We ran DFT (r2SCAN) on rhombohedral lanthanum gallium oxide (R-3c) and found that its static permittivity is 30.8. In experiments on LaGaO3 (Pnma), the static permittivity is 26 (low-frequency dielectric measurement).

We ran DFT (PBEsol) on CsRbLi4Sb2 (cesium rubidium lithium antimonide) (Pmm2) (remark: doubtful) and found that its static permittivity is 11.7.

When defect stannite HgIn2Te4 is calculated with DFT (PBEsol), the static permittivity is 16.9. As measured, HgIn2Te4 (I-42m) has a static permittivity of 9.64 (defect stannite, single crystal, along c, 300 K, infrared reflectivity).

We ran DFT (r2SCAN) on GaAlP2 (I-42d) and found that its static permittivity is 10.4.

We ran DFT (r2SCAN) on CsRbLiSb (cesium rubidium lithium antimonide) (P2_1/m) and found that its static permittivity is 11.0.

We ran DFT (r2SCAN) on Ca5B3O9F (Cm) (-1.5% uniaxial deformation along [010]) and found that its static permittivity is 10.3.

When pyrochlore cadmium pyroantimonate is calculated with DFT (r2SCAN), the static permittivity is 13.3.

We ran r2SCAN and HSE06 on CaCr2Se4 (calcium chromium selenide) (P2/m) and found that its static permittivity is 12.9.

We ran PBEsol+D4 on magnesium selenide (MgSe) (P4_2/mnm) (remark: doubtful: the cell's symmetry or starting geometry may have kept it from a lower structure) and found that its static permittivity is 7.0.

We ran DFT (r2SCAN) on SrLa2F8 (strontium lanthanum fluoride) (Cm) and found that its static permittivity is 10.1.

When CsLi2F3 (cesium lithium fluoride) (I4/mmm) is calculated with DFT (r2SCAN), the static permittivity is 11.7.

When C12H8Cl2MnN4 (P2_1/c) is calculated with r2SCAN+rVV10 and HSE06, the static permittivity is 4.3.

When KAlTe2 (potassium aluminum telluride) (C2/c) is calculated with DFT (r2SCAN), the static permittivity is 7.9.

We ran DFT (PBEsol) on monoclinic Cu2SiS3 (Cc) (+1.5% (001) biaxial strain) (remark: doubtful) and found that its static permittivity is 11.1.

We ran DFT (r2SCAN) on calcium thioaluminate (CaAl2S4) (Fddd) and found that its static permittivity is 9.4.

We ran r2SCAN+U and HSE06 on beta-lithium ferrophosphate and found that its static permittivity is 8.9.

When RaSrBr4 (radium strontium bromide) (R-3m) (+3% biaxial strain parallel to (0001), zero out-of-plane strain) is calculated with DFT (PBEsol), the static permittivity is 11.2.

When NaLiSe (sodium lithium selenide) (P4/nmm) is calculated with DFT (PBEsol), the static permittivity is 10.1.

We ran DFT (PBEsol) on K3Ag3Sb2 (potassium silver antimonide) (R-3m) (remark: doubtful) and found that its static permittivity is 14.4.

When Mg2Cd2SSe3 (P3m1) is calculated with DFT (PBEsol) (remark: doubtful), the static permittivity is 8.7.

When Sb2SO6 (C2/c) (-2.25% (010) biaxial strain) is calculated with DFT (r2SCAN), the static permittivity is 12.5.

When lithia (Li2O) (Pnma) (-1% uniaxial deformation along [010]) is calculated with r2SCAN+D4, the static permittivity is 12.7. When unstrained Li2O (Fm-3m) is measured, the static permittivity is 6 (at 7-15 GHz, before irradiation, microwave cavity perturbation).

When 2H-MoSe2 (P63/mmc) is calculated with r2SCAN+rVV10, the static permittivity is 13.2. As measured, it has a static permittivity of 20 (in the basal plane).

We ran DFT (r2SCAN) on Cs3ZnH5 (I4/mcm) and found that its static permittivity is 8.4.